Computed values

- amorphous Ge36Si17Sb16Te31: r2SCAN+rVV10 (remark: a learned potential made the glass; this method failed its lab check; its conductivities tend to be low) thermal conductivity at 300 K from Allen-Feldman theory 0.163 W m⁻¹ K⁻¹, thermal diffusivity at 300 K 0.124 mm²/s
- Sc2AgGa2 (P4/mbm): r2SCAN bare conduction-electron plasma energy E_p 3.67 eV, smallest principal value of unscreened ħω_p 3.43 eV, ħω of the lowest plasmon 13.46 eV, LSPR quality factor −ε′/ε″ (λ = 633 nm) 0.08, α_s (opaque sample) 43 %, daylight transmittance of a 10 nm film 29 %
- PdCu2Sn4 (R-3m): r2SCAN d_NN(Pd–Cu) 2.62 angstrom, d_NN(Cu–Sn) 2.65 angstrom, d_NN(Pd–Sn) 2.77 angstrom
- Sc2Ca3O6 (I4/mmm), on the lattice of Ca3Al2O6: PBEsol hole effective mass m_h* harmonically averaged over directions 1.072 m_e
- Ba2NiO3F (P4/nmm): PBEsol+DMFT maximum long-time d-shell magnetic moment in the paramagnetic phase 0.941 μB, largest unscreened (instantaneous) d-shell local moment 1.471 μB, quasiparticle mass enhancement 2.701
- RhRuLu2 (Fm-3m): r2SCAN volume-normalised absorption cross-section of a small spherical particle in water over 400–700 nm 24 μm²/μm³, volume-normalised absorption cross-section of a small spherical particle in water over 700–1350 nm 6.4 μm²/μm³
- Al4Au5Cu (Immm): r2SCAN ε″ (interband, 0.5 eV) 61, ε″ (interband, 0.75 eV) 42, ε″ (interband, 1 eV) 28, ε″ (interband, 1.25 eV) 26, ε″ (interband, 1.5 eV) 24, ε″ (interband, 2 eV) 20
- Fm-3m Au(110) on R-3 ZnPdF6(12-32), fit 2: r2SCAN+rVV10 (remark: this method failed a lab check: work of separation) work of separation 1.05 J/m^2
- In6Ni4Sr (I-42m): r2SCAN plasma frequency ω_p 1.87 eV, rms band velocity at the Fermi level 2.31 ×10⁵ m/s, ρ·λ 34.7 ×10⁻¹⁶ Ω m², plasma frequency along the direction where it is lowest 1.78 eV, ω_p,max 1.92 eV, resistivity × MFP along the best axis 33.6 ×10⁻¹⁶ Ω m²
- Y-Hf-O glass (cation ratio Y:Hf = 54:46): r2SCAN+rVV10 (remark: a learned potential made the glass; this method failed its lab check; its conductivities tend to be low) harmonic (Allen-Feldman) thermal conductivity at 600 K 0.965 W m⁻¹ K⁻¹
- NpPb2Rb3S6 (C2/m): r2SCAN+rVV10 m_e* 13.00 m_e
- Re2CaO8 (P-3m1): a hybrid's calculation of manganese's light (HSE06 ΔSCF on r2SCAN+U's structure, scaled to measurement) emission energy E_em of Mn²⁺ 1.823 eV
- ordered Hf0.25Zr0.25Ti0.5Si2 (Pm), -0.8% biaxial strain in the (100) plane: r2SCAN density of states within about 0.4 eV of the Fermi energy 0.264 states/eV per atom, strain energy E_s 1.748 meV atom⁻¹, mean in-plane stress σ_∥ (positive = tensile) -2.155 GPa
- Al3Au5 (Cm): r2SCAN d_NN(Au–Al) 2.50 angstrom
- AlFe8Ta2Ti (P3m1), (01-11) surface: r2SCAN surface energy γ 2.59 J/m^2
- MnNiSe2 (P-3m1), at 600 K: r2SCAN 50% quantile of the κ_L-weighted phonon frequency distribution 84 cm^-1, 90% quantile of the κ_L-weighted phonon frequency distribution 150 cm^-1